| Formula | Space group | Case | experimental value | Method | Remark | Result |
|---|---|---|---|---|---|---|
| Cs4RhO4 | I4/m, #87 | - | - | r2SCAN+rVV10 | - | average electron effective mass 14.00 m0 |
| Mg2GeO4 | I-42d | - | Mg2GeO4 (Fd-3m): refractive index 1.769 (powder, at 589 nm, grain immersion in white light) | HSE06+BSE | - | E_b (lowest direct exciton) 0.619 eV; excitation energy of the lowest-lying bright excitonic state 4.556 eV; real part of the complex refractive index at 589 nm with excitonic effects 1.771 |
| lutetium carbodiimide (Lu2(CN2)3) | R32, #155 | - | Lu2(CN2)3 (R-3c): highest zone-centre phonon 2080 cm⁻¹ (infrared) | r2SCAN | without LO-TO splitting | highest phonon wavenumber at q = 0 (without LO–TO splitting) 2090 cm⁻¹ |
| hexagonal BaAg5 (11-21)/cubic La2Hf2O7 (110) interface | - | - | - | r2SCAN+rVV10 | this method failed a lab check: work of separation | work of separation 0.70 J m-2 |
| (110) CaVO3 surface | C2/m, #12 | O-terminated, with V beneath and, on the other side, Ca-terminated, with 2 O beneath | - | r2SCAN | - | surface energy averaged over both terminations 1.24 J m-2; azimuthally averaged mean surface stress (tensile > 0) -2.2 N/m |
| Cs2Ga2P2S9 | Pmn21 | - | - | r2SCAN+rVV10 | - | electric field gradient V_zz at Ga -4.60 ×10²¹ V/m²; Ga quadrupolar asymmetry parameter η_Q 0.86; magnitude of the Ga quadrupole coupling constant 19.0 MHz; max. NQR freq. (Ga) 10.6 MHz |
| NdMo2SbO9 | C2/c, #15 | - | - | r2SCAN | - | electron DOS effective mass 3.6 m0; effective DOS N_c (T = 300 K) 1.7e+20 cm⁻³; splitting between the lowest and second-lowest conduction bands 0.00 eV; hole mass 12 m0; DOS effective mass m*_DOS (holes) 7.2 m0; effective density of states in the valence band at 300 K 4.9e+20 cm⁻³ |
| MgAu6Zn2 | P-3m1, #164 | - | - | r2SCAN | - | cell volume per atom 16.7 Å³/atom |
| calcium ferrite-type CaAl2O4 | - | - | - | r2SCAN | - | 3p-projected electron count per Al site in the occupied bands 0.7; centre of gravity of the occupied Al 3p states with respect to the top of the valence band -3.52 eV; 2p-projected electron count per O site in the occupied bands 5.2; centre of gravity of the occupied O 2p states with respect to the top of the valence band -2.33 eV |
| BaSr3Bi2O | I4mm, #107 | at 300 K | - | r2SCAN+rVV10 | - | 100 × F_cubic/F_harmonic at classical thermal displacements 17; four-phonon percentage of the total scattering rate of heat-carrying phonons 9; percent of lattice heat conduction due to interband phonon tunneling 4 |
| AgGaSeS | Cc, #9 | - | - | r2SCAN | - | largest phonon frequency in the Brillouin zone 373 cm⁻¹; highest longitudinal-optic mode frequency at the Brillouin zone centre 373 cm⁻¹; ⟨ω_ph⟩ 165 cm⁻¹; θ_D (from mean phonon frequency) 317 K; maximum phonon gap 32 cm⁻¹; zero-point vibrational energy 30.8 meV atom⁻¹ |
| HgRh2S4 | Fd-3m | - | - | r2SCAN with spin–orbit coupling | - | valence-band spin splitting 0.00 meV; linear-in-k valence-band spin-splitting parameter 0.00 eV Å; spin-orbit-induced spin splitting in the conduction band 0.00 meV; k-linear conduction-band spin-splitting coefficient 0.00 eV Å |
| calcium hafnate (CaHfO3) | P6_3/mmc, #194 | - | - | r2SCAN | - | volumetric mass density 6.330 g/cm3; average nearest-neighbor distance ⟨d_NN⟩ 2.123 angstrom; a 5.775 angstrom; cell length c 14.53 angstrom; avg. 1NN shell distance (Ca site) 2.808 angstrom |
| RbTl2ScBr6 | R-3, #148 | - | - | r2SCAN+rVV10 shifted to the HSE06 gap | - | static refractive index n(0) 1.92; high-frequency relative permittivity 3.68; index of refraction n for 589 nm light 1.98; long-wavelength Δn 0.009; Δn(589 nm) 0.009; constringence 20 |
| YSc2Cu | Cmcm | - | - | r2SCAN | metallic, and in good metals electrons carry most of the heat | K/G 2.13; longitudinal sound velocity v_L 4.80 km/s; shear wave velocity 2.58 km/s; v_m 2.88 km/s; T_D 301 K; minimum phonon thermal conductivity 0.68 W m-1 K-1 |
| NbSe2IBr | P-1, #2 | - | - | r2SCAN+D3(BJ) | doubtful | harmonic average of the effective mass of holes over crystal directions 1.485 m0 |